DFT-r2SCAN run on YPdGa (Pnma) finished: a-axis plasma energy = 4.1 eV, ħω_p,b = 4.1 eV, Drude plasma energy ħω_p in the c direction = 3.1 eV
DFT-PBEsol run on Ca2Ni7P4 (Pmn21) finished: ωp = 1.9 eV, ⟨v_F²⟩^(1/2) = 0.18 ×10⁶ m/s, logarithmic average phonon frequency ω_log = 21 meV, α²F(ω)/ω-weighted RMS phonon energy = 26 meV, Eliashberg function moment 2∫ω α²F(ω) dω = 220 meV², phonon energy ħω where cumulative λ(ω) reaches λ/2 = 20 meV
DFT-r2SCAN run on CaAu2 (Imma) finished: ωp = 5.4 eV, ⟨v_F²⟩^(1/2) = 0.90 ×10⁶ m/s, logarithmic average phonon frequency ω_log = 6.2 meV, α²F(ω)/ω-weighted RMS phonon energy = 9.7 meV, Eliashberg function moment 2∫ω α²F(ω) dω = 31 meV², phonon energy ħω where cumulative λ(ω) reaches λ/2 = 5.6 meV
DFT-r2SCAN run on Mg4Rh7As6 (Im-3m) finished: ωp = 2.5 eV, ⟨v_F²⟩^(1/2) = 0.34 ×10⁶ m/s, N_↑(EF) + N_↓(EF) = 0.33 per eV per atom, electron-phonon interaction constant λel-ph = 0.33, transport e-ph coupling strength (λtr) = 0.34, energy below which phonons contribute 50% of the transport coupling constant λtr = 18 meV
DFT-r2SCAN run on AuCu3-type ScGa3 finished: ωp = 7.1 eV, ⟨v_F²⟩^(1/2) = 0.85 ×10⁶ m/s, N_↑(EF) + N_↓(EF) = 0.45 per eV per atom, electron-phonon interaction constant λel-ph = 0.57, transport e-ph coupling strength (λtr) = 0.58, energy below which phonons contribute 50% of the transport coupling constant λtr = 17 meV [expt.: electron–phonon coupling constant 0.45 (by McMillan's formula, inverted McMillan formula from Tc and the Debye temperature)]
DFT-r2SCAN run on CaGaGe (P63/mmc) finished: ωp = 2.2 eV, ⟨v_F²⟩^(1/2) = 0.41 ×10⁶ m/s, N_↑(EF) + N_↓(EF) = 0.26 per eV per atom, electron-phonon interaction constant λel-ph = 0.84, transport e-ph coupling strength (λtr) = 0.62, energy below which phonons contribute 50% of the transport coupling constant λtr = 7.2 meV
PBEsol + SOC run on Ca2NiPt2 (Immm) finished: a-axis plasma energy = 3.3 eV, ħω_p,b = 3.3 eV, Drude plasma energy ħω_p in the c direction = 2.4 eV
DFT-r2SCAN run on Mg2PtSi (P63/mmc) finished: ωp = 4.6 eV, ⟨v_F²⟩^(1/2) = 0.83 ×10⁶ m/s, logarithmic average phonon frequency ω_log = 18 meV, α²F(ω)/ω-weighted RMS phonon energy = 24 meV, Eliashberg function moment 2∫ω α²F(ω) dω = 160 meV², phonon energy ħω where cumulative λ(ω) reaches λ/2 = 16 meV
PBEsol + SOC run on ThRh2B2C (I4/mmm) finished: ωp = 4.3 eV, ⟨v_F²⟩^(1/2) = 0.68 ×10⁶ m/s, logarithmic average phonon frequency ω_log = 23 meV, α²F(ω)/ω-weighted RMS phonon energy = 41 meV, Eliashberg function moment 2∫ω α²F(ω) dω = 410 meV², phonon energy ħω where cumulative λ(ω) reaches λ/2 = 19 meV
DFT-r2SCAN run on BaAl2Si2 (Cmcm) finished: a-axis plasma energy = 2.5 eV, ħω_p,b = 2.4 eV, Drude plasma energy ħω_p in the c direction = 1.8 eV
DFT-r2SCAN run on Y3Si5 (Fdd2) finished: ωp = 2.6 eV, ⟨v_F²⟩^(1/2) = 0.35 ×10⁶ m/s, N_↑(EF) + N_↓(EF) = 0.41 per eV per atom, electron-phonon interaction constant λel-ph = 0.47, transport e-ph coupling strength (λtr) = 0.47, energy below which phonons contribute 50% of the transport coupling constant λtr = 22 meV
DFT-r2SCAN run on WNiP2 (P63/mmc) finished: ωp = 3.5 eV, ⟨v_F²⟩^(1/2) = 0.52 ×10⁶ m/s, N_↑(EF) + N_↓(EF) = 0.23 per eV per atom, electron-phonon interaction constant λel-ph = 0.28, transport e-ph coupling strength (λtr) = 0.27, energy below which phonons contribute 50% of the transport coupling constant λtr = 15 meV
PBEsol + SOC run on SrNiSn3 (I4mm) finished: a-axis plasma energy = 4.3 eV, Drude plasma energy ħω_p in the c direction = 3.7 eV
PBEsol + SOC run on La3As2Te (P-3m1) finished: a-axis plasma energy = 3.4 eV, Drude plasma energy ħω_p in the c direction = 2.1 eV
DFT-r2SCAN run on Tb2Au2In (P4/mbm) finished: ωp = 3.8 eV, ⟨v_F²⟩^(1/2) = 0.44 ×10⁶ m/s, N_↑(EF) + N_↓(EF) = 0.69 per eV per atom, electron-phonon interaction constant λel-ph = 0.59, transport e-ph coupling strength (λtr) = 0.73, energy below which phonons contribute 50% of the transport coupling constant λtr = 6.9 meV
DFT-r2SCAN run on AlB2-type NbB2 finished: ωp = 8.7 eV, ⟨v_F²⟩^(1/2) = 0.89 ×10⁶ m/s, N_↑(EF) + N_↓(EF) = 0.33 per eV per atom, electron-phonon interaction constant λel-ph = 0.81, transport e-ph coupling strength (λtr) = 0.79, energy below which phonons contribute 50% of the transport coupling constant λtr = 25 meV [expt.: electron–phonon coupling constant 0.36 (polycrystal, by McMillan's formula, McMillan formula from calorimetric Tc and Debye temperature)]
DFT-r2SCAN run on MgAg2In (Fm-3m) finished: ωp = 7.7 eV, ⟨v_F²⟩^(1/2) = 1.45 ×10⁶ m/s, logarithmic average phonon frequency ω_log = 8.0 meV, α²F(ω)/ω-weighted RMS phonon energy = 12 meV, Eliashberg function moment 2∫ω α²F(ω) dω = 48 meV², phonon energy ħω where cumulative λ(ω) reaches λ/2 = 7.7 meV
DFT-r2SCAN run on La2Ru2Ga2C (C2/m) finished: ωp = 3.0 eV, ⟨v_F²⟩^(1/2) = 0.40 ×10⁶ m/s, N_↑(EF) + N_↓(EF) = 0.43 per eV per atom, electron-phonon interaction constant λel-ph = 0.45, transport e-ph coupling strength (λtr) = 0.46, energy below which phonons contribute 50% of the transport coupling constant λtr = 12 meV
PBEsol + SOC run on orthorhombic Np finished: ωp = 2.0 eV, ⟨v_F²⟩^(1/2) = 0.11 ×10⁶ m/s, N_↑(EF) + N_↓(EF) = 2.30 per eV per atom, electron-phonon interaction constant λel-ph = 0.37, transport e-ph coupling strength (λtr) = 0.38, energy below which phonons contribute 50% of the transport coupling constant λtr = 14 meV
DFT-r2SCAN run on Nb7B4C4 (Immm) finished: a-axis plasma energy = 4.6 eV, ħω_p,b = 4.3 eV, Drude plasma energy ħω_p in the c direction = 1.9 eV
DFT-r2SCAN run on Zr3O (P6322) finished: a-axis plasma energy = 1.9 eV, Drude plasma energy ħω_p in the c direction = 3.3 eV
DFT-r2SCAN run on Ca3Ga5 (Cmcm) finished: ωp = 2.9 eV, ⟨v_F²⟩^(1/2) = 0.55 ×10⁶ m/s, N_↑(EF) + N_↓(EF) = 0.25 per eV per atom, electron-phonon interaction constant λel-ph = 0.25, transport e-ph coupling strength (λtr) = 0.25, energy below which phonons contribute 50% of the transport coupling constant λtr = 17 meV
DFT-PBEsol run on DyRu4B4 (I41/acd) finished: ωp = 2.3 eV, ⟨v_F²⟩^(1/2) = 0.16 ×10⁶ m/s, N_↑(EF) + N_↓(EF) = 0.87 per eV per atom, electron-phonon interaction constant λel-ph = 0.72, transport e-ph coupling strength (λtr) = 0.74, energy below which phonons contribute 50% of the transport coupling constant λtr = 22 meV
PBEsol + SOC run on Hf3N (P6322) finished: ωp = 2.1 eV, ⟨v_F²⟩^(1/2) = 0.31 ×10⁶ m/s, N_↑(EF) + N_↓(EF) = 0.28 per eV per atom, electron-phonon interaction constant λel-ph = 0.19, transport e-ph coupling strength (λtr) = 0.23, energy below which phonons contribute 50% of the transport coupling constant λtr = 15 meV